Compound & System & experimental value & Functional & Average Grüneisen parameter at 300 K & Heat capacity at constant pressure (300 K) [J/(mol K)] & Entropy (298.15 K) [J/(mol K)] \\
\hline
sphalerite-type CdSe & - & CdSe (P63mc): heat capacity 11.855 cal/(mol K) (298 K), standard entropy 80.3 J/(mol K) (298 K) & GGA-PBEsol & 0.422 & 48.18 & 86.06 \\
zinc-blende ZnS & under 10 GPa & ZnS (F-43m) at ambient pressure: heat capacity 46 J/(mol K) (298.15 K, evaluated table of thermochemical data); ZnS (sphalerite, F-43m) at ambient pressure: standard entropy 57.7 J/(mol K) (298.15 K); ZnS (zincblende, F-43m) at ambient pressure: Grüneisen parameter -0.14 (low-temperature limit, from thermal expansion) & GGA-PBEsol & 0.287 & 43.58 & 56.22 \\